Simulation summary

formula; symmetry; system; theory; remark; volume [Å3/atom]; observed
cubic Al₅Co₄Si₃; P4̄3m; -; hybrid DFT (HSE06); -; 13.6; -
tetragonal CoIr₂Mn₁₃; P4/mmm; -; DFT (r2SCAN); doubtful: it relaxed to a cell whose proportions differ from the given one's by over 8%; 14.9; -
triclinic Sb₂Se₁₁W₄; P1; -; optB86b-vdW; -; 25.0; -
tetragonal CoNi₅PdPt; P4/mmm; +0.5% [110] uniaxial strain; EAM (force field); -; 11.8; -
monoclinic Cd₃STe₃Zn; Cm; -; DFT (r2SCAN); -; 30.8; -
Mg; I4/mmm; -; MEAM (force field); doubtful: it relaxed to a cell whose proportions differ from the given one's by over 8%; 22.8; Mg (P63/mmc): volume 23.24 Å³/atom (diffraction)
orthorhombic KS₆U₂; Immm; -; DFT (r2SCAN); doubtful: this method may have relaxed the cell to another structure than the given one; 25.1; -
trigonal K₂Mg₂O₇Si₂; P3̄1m; -; SevenNet-0+D3(BJ) (machine-learned potential); -; 11.4; -
Lu2W3O12; Pbcn; -; r2SCANh; -; 20.2; -
tetragonal Hf₃O₈Zr; I4̄2m; (001) plane strained biaxially by +2%; vdW-DF-cx; -; 11.4; -
tetragonal Ca₄In₂O; I4₁/amd; -; DFT (r2SCAN); -; 23.9; -
tetragonal MgPd₅S; P4/mmm; -; DFT (r2SCAN); -; 15.2; -
cubic CuFe₄Hf; F4̄3m; -; DFT (PBEsol); -; 12.3; -
rhombohedral CMgNb₂; R3m; -; WC; -; 15.8; -
hexagonal GaPdZr; P6̄m2; -; DFT (r2SCAN); -; 17.4; -
Sb; Pm-3m; -; DFT (r2SCAN); -; 29.6; volume 31.55 Å³/atom (diffraction)
C14 Co₂Nb; -; -; DFT (r2SCAN); -; 13.0; Co2Nb (Fd-3m): volume 12.95 Å³/atom (diffraction)
MnRh3Pt12; P4/mmm; -; DFT (r2SCAN); -; 14.9; -
tetragonal InSr₄Zn; P4/mmm; +1.2% [001] uniaxial strain; DFT (r2SCAN); -; 39.3; -
orthorhombic Na₂O₄Se; Cmcm; -; DFT (r2SCAN); -; 13.7; Na2O4Se (Fddd): volume 13.94 Å³/atom (diffraction)
hexagonal AsBa; P6̄m2; -; SG4; -; 34.7; -
tetragonal CdPb₃Se₄; I4/mmm; P = 4 GPa; DFT (LDA); -; 24.8; -
monoclinic NbSe₅V; C2; -; rev-vdW-DF2; -; 22.3; -
hexagonal DyHS; P6₃/mmc; -; r2SCAN+rVV10; -; 14.8; -